formula & symmetry & system & theory & remark & result & experiment \\
\hline
matlockite-type BaFCl & P4/nmm & at 3 GPa & optB88-vdW & - & calculated smallest direct gap 5.290 eV & - \\
La2Li2O10Si3 & I4/mmm, No. 139 & - & PBEsol & - & lowest optical phonon at the zone centre (negative if imaginary) -204.8 cm⁻¹ & - \\
AlCu & P-6m2, No. 187 & - & r2SCAN & - & volume 13 Å³/atom & AlCu (C2/m): volume = 14.03 Å³/atom (diffraction) \\
AcAl2H & P3m1, No. 156 & - & r2SCAN & - & energy of formation -0.5 eV/atom & - \\
CsN2Nb & I-42d, No. 122 & - & DD-r²SCANH with spin-orbit coupling & - & calculated band gap 3.0 eV & - \\
HK2O4Ta & Cm, No. 8 & - & r2SCAN & - & net moment 0.0 μB/atom & - \\
Be2MoRu & Fm-3m, No. 225 & - & PBE & - & energy of formation 0.0 eV/atom & - \\
10^19 cm⁻³ Ag-doped SnSe from growth at 600 °C and anion share 1 & - & - & r²SCAN & - & log10 of the holes per cm³ 20.23; log10 of the compensating charge per cm³ 15.09; log10 of the solubility per cm³ 19.98; supersaturation -0.186 eV & - \\
CaS2Sr & P4/mmm, No. 123 & - & LDA & - & shear modulus (Hill average) 40.31 GPa; Young's modulus (Hill average) 99.53 GPa; highest zone-centre vibration of the computed cell 262.4 cm⁻¹; Poisson's ratio (Hill average) 0.234; longitudinal speed of sound in a polycrystal 5.888 km/s; transverse speed of sound in a polycrystal 3.467 km/s & - \\
K2HfS3 & P63/mcm & - & r2SCAN & - & density 3.91 g/cm³; cohesive energy 4.54 eV/atom & - \\
Co3Ge4Rh & R3, No. 146 & - & r²SCAN, from the Fermi surface & - & mean plasma frequency 1.07 eV & - \\
BaAg2Si2 & I4/mmm & - & r2SCAN & - & density 6.24 g/cm³; energy above competing phases 42 meV/atom; cohesive energy 3.69 eV/atom; states at Fermi level 0.35 per eV per atom & - \\
C2SiW & P3m1, No. 156 & Ga_Si (site 2 of 3), 1 in every 12 substituted & r2SCAN & - & density of states within about 0.4 eV of the Fermi level 0.319 states/eV per atom & - \\
GaIn2N3 & P-3m1, No. 164 & - & PBEsol & - & volume 12 Å³/atom & - \\
As2CSr & R-3m, No. 166 & - & PBEsol & doubtful & static permittivity 18 & - \\
I6InLiRb2 & Fm-3m, No. 225 & - & r²SCAN+rVV10 & - & density 4.40 g/cm³; energy above competing phases 55 meV/atom; cohesive energy 2.62 eV/atom & - \\
TiSi3C4 & R3m & - & PET-OMAD-S+D3(BJ) (machine-learned potential) & - & lowest optical phonon at the zone centre (negative if imaginary) 104.3 cm⁻¹ & - \\
CdO6Sb2 & P21212, No. 18 & - & r²SCAN+rVV10 & - & energy of formation -1.4 eV/atom & - \\
C2HfW & P63/mmc, No. 194 & - & PBE & - & shear modulus 212 GPa; Young's modulus 516 GPa & - \\
rock-salt CsF & Fm-3m & at 3 GPa & PBEsol & - & elastic constant C44 5.83 GPa; Poisson's ratio (Hill average) 0.363; longitudinal speed of sound in a polycrystal 3.312 km/s; transverse speed of sound in a polycrystal 1.537 km/s; elastic Debye temperature 178.3 K & CsF (Fm-3m) at ambient pressure: Debye temperature = 245 K; CsF (NaCl structure, Fm-3m) at ambient pressure: Poisson's ratio = 0.323 (polycrystal, 298 K, Voigt-Reuss-Hill average of single-crystal constants, from single-crystal elastic constants); CsF (rocksalt, Fm-3m) at ambient pressure: C44 = 8 GPa (298 K, room-temperature data) \\
Co2CsSe2 & I4/mmm, No. 139 & - & PBEsol & the magnetic order is undecided & largest atomic moment 0.75 μB; magnetisation 0.19 T; size of the spin polarisation at Fermi level 41 %; lead of parallel spins over the best other order 3 meV per magnetic atom & ordered moment = 0.772 μB (single crystal, for Co, 10 K, single-crystal neutron diffraction) \\
hexagonal antiperovskite Ba3NSb & P63/mmc, No. 194 & - & PBE & - & density 5.40 g/cm³; energy above competing phases -108 meV/atom; cohesive energy 3.59 eV/atom & - \\
HoIrPtSi2 & P4/nmm & interstitial H & r2SCAN & 4f moments left out & binding energy of one added H atom -0.49 eV; volume that one added H atom takes up 1.9 Å³; change of the cell's net moment with one H atom added 0.00 μB & - \\
demicheleite-(I) (BiIS) & Pnma, No. 62 & - & derived from G₀W₀@r²SCAN (with r²SCAN's spin-orbit coupling added) & - & calculated mismatch between 1.7 eV and the gap by G0W0 with spin-orbit coupling 0.20 eV & - \\
tausonite (O3SrTi) & - & - & HSE06 & - & calculated band gap 3.3 eV & band gap = 3.2 eV (298 K) \\
zinc-blende BeS & F-43m, No. 216 & +3% strain along [111], no Poisson relaxation & PBE & - & lowest optical phonon at the zone centre (negative if imaginary) 514.1 cm⁻¹ & - \\
KNiO3 & P63/mmc, No. 194 & - & r2SCAN & - & volume 14 Å³/atom & - \\
Ga2LiNaTe4 & P-42c, No. 112 & - & PET-MAD-S 1.6 (machine-learned potential) & - & energy of formation -0.7 eV/atom & - \\
Mg2N3P & Cmc21, No. 36 & - & evGW0 & - & calculated band gap 6.1 eV & band gap = 5.0 eV (powder, diffuse reflectance) \\
half-Heusler CoSbTi & - & -1.2% isotropic strain within the (001) plane & WC & - & energy relative to the unstrained cell 4.904 meV/atom; mean in-plane stress, positive in tension -3.985 GPa & - \\
O3TlV & Pbcm, No. 57 & (010) surface, 11.0 Å thin film & PBEsol & - & surface electron affinity 4.1 eV & - \\
BaCa3O12Zr4 & Im-3, No. 204 & - & r2SCAN & - & energy of formation -3.6 eV/atom & - \\